Compound & Symmetry & Case & observed & Method & Remark & Volume [Å3/atom] \\
\hline
CaAuBi & P63/mmc & at 8 GPa & CaAuBi (F-43m) at ambient pressure: volume 26.80 Å³/atom (diffraction) & WC & doubtful: it relaxed to a cell whose proportions differ from the given one's by over 8% & 22.7 \\
Pt9Cu3B5 & P-62m, no. 189 & - & - & r²SCAN & - & 12.3 \\